First-principles data

Cu2HgSiSSe3 (space group Cm) | revM11 | theoretical minimum direct band gap 5.522 eV
triclinic CeFeSi2 (space group P-1) | DFT (r2SCAN) | resistivity–mean free path product along the worst axis 74.0 ×10⁻¹⁶ Ω m²
cubic ordered Mg0.75Cd0.25Te (space group P-43m), cadmium-on-tellurium antisite | hybrid DFT (HSE06) (remark: further charges may be stable) | (2+/4+) transition level above the valence band 0.07 eV | (2+/4+) transition level below the conduction band 2.69 eV | (+/2+) double donor level above the valence band 1.59 eV | (+/2+) double donor level below the conduction band 1.17 eV | (0/+) donor level above the valence band 1.62 eV | (0/+) donor level below the conduction band 1.14 eV
BaAg2SiS4 (space group I222) | hybrid DFT (HSE06) | smallest vertical energy difference, up to 5 eV, between the electron band and the next band near the conduction band edge in HSE06 1.35 eV
tetragonal Ag2AuIn (space group P4/mmm) | DFT (r2SCAN) | average volume per atom 18.4 A^3/atom
alpha-aluminium oxide hydroxide, at T = 300 K | DFT (r2SCAN) | median mean free path Λ of thermal energy carriers 28 nm | median group velocity vg of the heat carriers 5.3 km s⁻¹ | median lifetime of the phonons responsible for heat conduction 4.8 ps
cubic Ca3BiN (110)/cubic PtP2 (110) | r²SCAN+rVV10 with HSE06 band edges | ΔEv (Ca3BiN relative to PtP2) 1.20 eV | ΔEc (Ca3BiN relative to PtP2) 0.147 eV
orthorhombic NbCuAl (space group Amm2) | DFT (r2SCAN) | plasma energy ħω_p 2.29 eV | rms band velocity at the Fermi level 2.47 ×10⁵ m/s | ρ0 × λ 27.3 ×10⁻¹⁶ Ω m² | smallest principal plasma frequency 1.86 eV | Drude plasma energy (maximum over directions) 2.89 eV | electrical resistivity times electron mean free path (ρ·λ) for transport along the best axis 19.7 ×10⁻¹⁶ Ω m²
Tm2O3 (space group C2/m) | DFT (r2SCAN) | shear modulus μ 79.0 GPa | elastic modulus 205 GPa | ν 0.30 | mass density 9.93 g/cc | B 170 GPa | universal anisotropy index (5G_V/GR + KV/KR − 6) 0.81; vs experiment: bulk modulus 169 GPa (powder, pressure-volume equation of state); Tm2O3 (Ia-3): Young's modulus 179.2 GPa (sonic resonance); Tm2O3 (Mn2O3 type, Ia-3): shear modulus 62.91 GPa (polycrystal, 293 K, 96% dense, resonance), Poisson's ratio 0.292 (polycrystal, 293 K, 96% dense, resonance); Tm2O3 (cubic, Ia-3): density 8.83 g/cm³ (theoretical density)
CaUO4 (space group R-3m) | hybrid DFT (HSE06) | theoretical Eg 3.85 eV
WFe2Pt (space group I-4m2) | DFT (PBEsol) | softest optical mode frequency at q = 0 (negative if unstable) 150.3 cm-1
tetragonal HfTe (space group I4_1md) | DFT (r2SCAN) | average QTAIM charge of Hf 1.30 e | average QTAIM charge of Te -1.30 e
trigonal Mg2AtBr3 (space group P-3m1) | r²SCAN+rVV10 | effective mass of electrons 0.27 m_0
trigonal Ba3CaIr2O9(01-12) surface (space group P-3m1), top layer half a plane of O, then BaIr | DFT (r2SCAN) | work function Φ 3.88 eV
tetragonal lanthanum copper oxysulfide (space group P4/nmm) | revTPSS | E_f -2.06 eV per atom
hexagonal Y2Co3Ge (space group P6_3/mmc) | DFT (r2SCAN) | reflectance at 450 nm 54 % | reflectance at 550 nm 56 % | reflectance at 633 nm 58 % | reflectance at 650 nm 58 %
Ti6NbPt5 (space group P2/m) | DFT (r2SCAN) | plasma energy ħω_p 2.97 eV | rms band velocity at the Fermi level 2.94 ×10⁵ m/s | ρ0 × λ 17.8 ×10⁻¹⁶ Ω m² | smallest principal plasma frequency 2.04 eV | Drude plasma energy (maximum over directions) 3.50 eV | electrical resistivity times electron mean free path (ρ·λ) for transport along the best axis 14.3 ×10⁻¹⁶ Ω m²
tetragonal plumbous oxide (space group I4/m), sheared by +3.6% between the [100] and [001] axes | DFT-LDA (remark: without LO-TO splitting) | maximum zone-center phonon frequency (no LO-TO splitting) 505 cm-1
orthorhombic ZnBeTe2 (space group Pmn2_1), p-type carriers | HSE06 + spin-orbit coupling | Seebeck coefficient at 600 K and a carrier concentration of 1e+18 cm⁻³ 491 μV/K | Seebeck coefficient at 600 K and a carrier concentration of 1e+19 cm⁻³ 299 μV/K | Seebeck coefficient at 600 K and a carrier concentration of 1e+20 cm⁻³ 144 μV/K | Seebeck coefficient at 600 K and a carrier concentration of 1e+21 cm⁻³ 52 μV/K
tetragonal Ti3Ni4Bi2Sb2 (space group I-42m), mobile electrons | r²SCAN + spin-orbit coupling (remark: The undoped crystal's own electrons and holes change the coefficient by 10 μV/K or more up to 10¹⁹ per cm³ at 600 K and up to 10²⁰ at 900 K, and the second set's often at heavier doping and lower temperature too. Those values hang on the gap, and on giving electrons and holes the same relaxation time. HSE06 gives these bands a gap of 0.63 eV) | Seebeck coefficient at 900 K and a carrier concentration of 1e+18 cm⁻³ -54 μV/K | Seebeck coefficient at 900 K and a carrier concentration of 1e+19 cm⁻³ -187 μV/K | Seebeck coefficient at 900 K and a carrier concentration of 1e+20 cm⁻³ -351 μV/K | Seebeck coefficient at 900 K and a carrier concentration of 1e+21 cm⁻³ -182 μV/K
Pt7Ag (space group Fm-3m) | DFT (PBEsol) | mean density of states in a window of roughly ±0.4 eV centred on EF 1.167 states/eV per atom
W3MnB4 (space group Pmm2) | DFT (r2SCAN) | electronic DOS at the Fermi energy 0.30 per eV per atom
CuHg2GaS4 (space group I-4) | r²SCAN + spin-orbit coupling (remark: The undoped crystal's own electrons and holes change the coefficient by 10 μV/K or more up to 10¹⁸ per cm³ at 300 K, up to 10²⁰ at 600 K and up to 10²⁰ at 900 K, and the second set's often at heavier doping and lower temperature too. Those values, of which some even have their sign reversed, hang on the gap, and on giving electrons and holes the same relaxation time. r2SCAN usually makes a gap too narrow. HSE06 gives these bands a gap of 0.97 eV) | equilibrium electron-hole pair density of the undoped crystal at 300 K 1.6e+17 cm^-3 | equilibrium electron-hole pair density of the undoped crystal at 600 K 2.5e+18 cm^-3 | equilibrium electron-hole pair density of the undoped crystal at 900 K 9.4e+18 cm^-3
CuZnS2 (space group P3m1) | DFT (r2SCAN) | magnetic moment per atom 0.00 μB/atom